Sc2Zr2N3 (space group C2/m), neutral vacant zirconium site, zirconium-rich environment | r²SCAN | E_f (unrelaxed): 4.13 eV | change in total magnetic moment: 0.0 Bohr magnetons
MgMoRh6 (space group P4/mmm) | r²SCAN | intraband plasma frequency: 5.01 eV | RMS Fermi velocity: 4.10 ×10⁵ m/s | ρλ: 8.92 ×10⁻¹⁶ Ω m² | minimum plasma energy ħω_p: 4.77 eV | maximum plasma frequency: 5.13 eV | ρλ along the most favorable axis: 8.77 ×10⁻¹⁶ Ω m²
alpha-MnS | r2SCAN shifted to the HSE06 gap | static refractive index n(0): 2.64 | high-frequency relative permittivity: 6.96 | refractive index at a wavelength of 589 nm: 2.79 | Abbe number V_d: 14 | E_onset (direct absorption, α = 1/μm): 3.55 eV | calculated E_onset − E_g: 0.68 eV; vs experimental value: refractive index 2.73 (at 671 nm), electronic permittivity 6.8 (powder, analysis of reststrahlen reflectance)
Ga2AlBP4 (space group P3m1), silicon incorporated on the phosphorus sublattice (next to 1 Al and 3 Ga), substitution level 1/16 | r²SCAN | calculated widest band gap in the vicinity of the Fermi level: 0.479 eV | calculated gap between the highest occupied and lowest unoccupied levels: 0.000 eV
chalcopyrite MgSiP2 (space group I-42d) | QSGW | calculated E_g (direct): 2.248 eV; vs experimental value: band gap 2.34 eV (chalcopyrite, UV-vis-NIR transmittance)
MnFeCrO4 (space group P4122) | r2SCAN+U | effective density of states at the valence band edge at 300 K: 4e+20 per cm³ | VB1–VB2 splitting in the spin channel of the VBM: 0.00 eV | splitting between the highest spin-up and highest spin-down valence states: 0.91 eV
PtTeSe4 (space group C2/m), platinum-on-tellurium antisite, under the most favorable growth conditions for the defect | r2SCAN+rVV10 with HSE06 band edges | energy of formation for net charge 0 with the electron chemical potential at the VBM: -0.09 eV
SmRuGe (space group Pnma) | r²SCAN | energy cost of the most favourable interchange of two atoms of different species: 2.28 eV
TaPt9Sn2 (space group P4/mmm) | r²SCAN | optical reflectivity R at 450 nm: 59 % | optical reflectivity R at 550 nm: 60 % | optical reflectivity R at 633 nm: 57 % | optical reflectivity R at 650 nm: 57 %
LiAgCl2 (space group P-4m2) | r²SCAN | formation energy relative to the convex hull: 29 meV atom⁻¹ | E_coh: 3.09 eV/atom | D_calc: 3.30 g/cm3
Al4(P2S6)3 (space group C2), O on S's site, site 4c at 0.08 0.02 0.76, in the growth that favours it most | r2SCAN+rVV10 with HSE06 band edges (remark: further charges may be stable) | formation energy for E_F in the middle of the band gap: 0.68 eV
Fe3Al (space group P63/mmc) | r²SCAN | formation energy from the elements: -0.1 eV/atom; vs experimental value: Fe3Al (Fm-3m): formation enthalpy -78 kJ/mol (assessed experimental data)
Zr3GeCN (space group P-3m1) | r²SCAN | intraband plasma frequency: 3.90 eV | RMS Fermi velocity: 5.29 ×10⁵ m/s | ρλ: 18.9 ×10⁻¹⁶ Ω m² | minimum plasma energy ħω_p: 3.75 eV | maximum plasma frequency: 3.97 eV | ρλ along the most favorable axis: 18.0 ×10⁻¹⁶ Ω m²
EuMnPO (space group Pmc21) | r²SCAN | net magnetic moment μ: 0.0 Bohr magnetons per atom
Pd5Ge (space group C2/m) | r²SCAN | bulk modulus B_0: 171 GPa
KNa3B16P20 (space group P-4m2) | r²SCAN | average volume per atom: 14 A^3/atom
KBr3 (space group P-1) | N12-SX | calculated VBM–CBM gap: 2.4 eV
CdI2-type CaI2 (space group P-3m1) | LDA | m_e*: 0.72 mₑ
Li5USe5 (space group C2/m) | r2SCAN shifted to the HSE06 gap | calculated E_onset − E_g: 0.07 eV | E_onset (direct absorption, α = 10/μm): 2.09 eV | α_direct at λ = 589 nm: 12 per μm | ideal solar cell efficiency for a 0.5 μm thick absorber with direct absorption only: 21.9 %
Ni4AgSe8 (space group F-43m) | r²SCAN | cell length a: 10.18 Å | D_calc: 6.145 g/cm3 | mean nearest-neighbour (NN) spacing: 2.406 Å | shortest Ag nearest-neighbour distance: 2.502 Å | maximum distance from Ag to its first-shell neighbors: 2.502 Å
C10H8Cl2O3 (space group Cc) | r2SCAN + spin-orbit coupling | spin-splitting energy ΔE (VB): 0.00 meV | magnitude of the conduction-band spin splitting: 0.00 meV
HfZrBiP (space group P-3m1) | r²SCAN | DOS at E_F with SOC: 0.24 per eV per atom
Cu3WAs2 (space group P-4m2), on the lattice of CrCu3As2 | HSE | lowest zone-centre optic mode frequency (negative when imaginary): 66.20 cm^-1
LiF(100) grown on Si(110), lattice match 4 | r2SCAN+rVV10 | interface separation energy: 0.225 J/m2 | shortest interatomic distance across the interface: 1.72 Å | potential step due to the interface dipole: -1.87 eV
KCu2TiCl8 (space group P-1) | r2SCAN+U+rVV10 | formation energy relative to the convex hull: 40 meV atom⁻¹ | D_calc: 2.81 g/cm3
Rb2CePuS4 (space group P2/m) | r2SCAN+rVV10 | average volume per atom: 29 A^3/atom
Rb3Tl3AgCl8 (space group C2/m) | r2SCAN+rVV10 | c-axis hole effective mass: 2.2 mₑ | m_h* normal to the bc plane: 8.5 mₑ | hole mass along the b-axis: 8.7 mₑ
FePd8 (space group Immm) | r²SCAN | site magnetic moment (max.): 3.53 Bohr magnetons | μ_0M: 0.54 T | magnitude of the spin polarization at the Fermi level: 72 % | energy change from FM to the most stable non-FM ordering: 65 meV per magnetic atom
SrSnTeO6 (space group P-31c) | r²SCAN | effective mass of electrons in the (001) plane: 0.40 mₑ | electron effective mass along c: 0.58 mₑ
C7H15NaO7Te (space group P21) | r2SCAN+rVV10 | C11: 37.5 GPa | C12: 11.8 GPa | C13: 12.9 GPa | C22: 32.0 GPa | C23: 12.5 GPa | C33: 31.5 GPa
Ba3In4O9 (space group R-3) | HSE | calculated VBM–CBM gap: 3.1 eV
BaCoRhO6 (space group P1) | r2SCAN+U | first moment of the normalized barium partial phonon density of states: 89 cm^-1 | first moment of the normalized cobalt partial phonon density of states: 331 cm^-1 | first moment of the normalized rhodium partial phonon density of states: 256 cm^-1 | first moment of the normalized oxygen partial phonon density of states: 433 cm^-1